Computed values

[PBEsol] Cr3Si-type V3Pt: volume = 13.4 Å3/atom; vs experimental value: volume = 13.89 Å³/atom (diffraction)
[PET-OMAD-S (machine-learned potential)] α-quartz silicon dioxide in P3121, #152, +1.2% biaxial strain in the (0001) plane: volume = 13.2 Å3/atom; vs experimental value: unstrained SiO2 (P3221): volume = 12.56 Å³/atom (diffraction)